Computed values

| Compound | Space group | System | Method | Volume [A^3/atom] | observed |
|---|---|---|---|---|---|
| MgZn$_{2}$O$_{3}$ | #119 | - | DFT (LDA) | 11.4 | - |
| NaBa$_{4}$Lu$_{3}$H$_{6}$O$_{6}$ | #14 | - | HSEsol | 15.9 | - |
| Ba$_{3}$Cu$_{2}$RuO$_{9}$ | #164 | - | DFT (r2SCAN) | 12.7 | - |
| NiAg$_{2}$Zn$_{3}$ | #65 | - | DFT (r2SCAN) | 14.2 | - |
| Si$_{3}$Ge$_{2}$Sn | #119 | uniaxial strain ∥ [001]: -2.4% | hybrid DFT (HSE06) | 22.8 | - |
| Zr3TaC2N2 | R-3m | +3% biaxial strain in the (0001) plane | DFT (r2SCAN) | 12.5 | - |
| Al$_{3}$AsSe$_{3}$ | #8 | - | r2SCAN+rVV10 | 24.2 | - |
| CuMgV$_{2}$O$_{6}$ | #1 | - | r2SCAN+U | 10.0 | - |
| Pt$_{5}$Be$_{4}$Zn | #123 | - | DFT (r2SCAN) | 11.9 | - |
| TiNb$_{3}$O$_{6}$ | #148 | - | r2SCAN+U | 13.1 | - |
| C40 titanium disilicide | - | biaxially strained by -1% in the (10$\bar{1}$0) plane | DFT (LDA) | 13.3 | unstrained TiSi2 (Fddd): volume = 14.14 Å³/atom (diffraction) |
| KCuHfF$_{7}$ | #63 | - | r2SCAN+U | 13.2 | volume = 13.37 Å³/atom (diffraction) |
| Ba$_{2}$NiPtRu$_{2}$Ge$_{4}$ | #115 | - | DFT (r2SCAN) | 21.3 | - |
| PbSi$_{3}$C$_{3}$Sn | #6 | - | DFT (r2SCAN) | 16.0 | - |
| NaTl$_{4}$Np$_{3}$O$_{12}$ | #139 | - | r2SCAN+U | 16.2 | - |
| AgHg$_{2}$BSe$_{4}$ | #82 | - | r2SCAN+rVV10 | 23.7 | - |